Simulation summary

Crystal, Symmetry, Case, Functional, Average volume per atom [Å³/atom], measured
quadruple perovskite TmCu₃Fe₄O₁₂, -, -, r2SCAN+U, 10, "volume = 9.76 Å³/atom (300 K, diffraction)"
BN, F-43m, +1% biaxial strain in the (001) plane, DFT (PBEsol), 6, unstrained BN (F-43m): volume = 5.91 Å³/atom (diffraction)
Ni₃O₂, No. 166, -, PET-OMAD-S (machine-learned potential), 11, -
cobalt pyroarsenate, No. 162, -, r2SCAN+U, 14, "Co2As2O7 (P-1): volume = 11.81 Å³/atom (295 K, diffraction)"
Cs2Os2O9, Cm, -, DFT (r2SCAN), 24, -
LiAg₂AuTe₂, No. 98, -, r2SCAN+rVV10, 23, -
SrCu₂, No. 191, -, DFT (r2SCAN), 22, -
HgCd₂F₆, No. 164, -, hybrid DFT (HSE06), 14, -
SnSi₃, No. 11, -, optB88-vdW, 24, -
iron(II) fluoride, No. 162, -, r2SCAN+U, 12, FeF2 (P42/mnm): volume = 12.17 Å³/atom (diffraction)
Al, Fm-3m, -2% uniaxial strain along [001], MEAM (force field), 16, unstrained Al (Fm-3m): volume = 16.41 Å³/atom (diffraction)
Lu₃Pt₄, No. 148, -, DFT (PBE), 20, -
Ge7Si5, P31m, -, r2SCAN+rVV10, 21, -
CuIr, P4/mmm, -, DFT (r2SCAN), 13, -
MgRuB, P6222, -, DFT (r2SCAN), 13, -
Cs₂LiCoF₆, No. 164, -, r2SCAN+U, 16, -
potassium tetratitanate, No. 12, -, DFT (r2SCAN), 13, -
TiRh₂In, No. 225, -, DFT (LDA), 15, -
hexagonal close-packed zinc, -, P = 20 GPa, DFT (PBEsol), 12, Zn (P63/mmc) at ambient pressure: volume = 15.21 Å³/atom (diffraction)
wurtzite mercury sulfide, -, -, hybrid DFT (HSE06), 26, HgS (F-43m): volume = 25.05 Å³/atom (diffraction)
SrNi₂Ge₂, No. 139, -, DFT (r2SCAN), 18, -
MoP, P-6m2, -, DFT (LDA), 14, volume = 14.35 Å³/atom (diffraction)
TbPd5In4, R-3m, -, DFT (PBE), 19, -
RbSrLaTi₃O₉, No. 8, -, DFT (r2SCAN), 12, -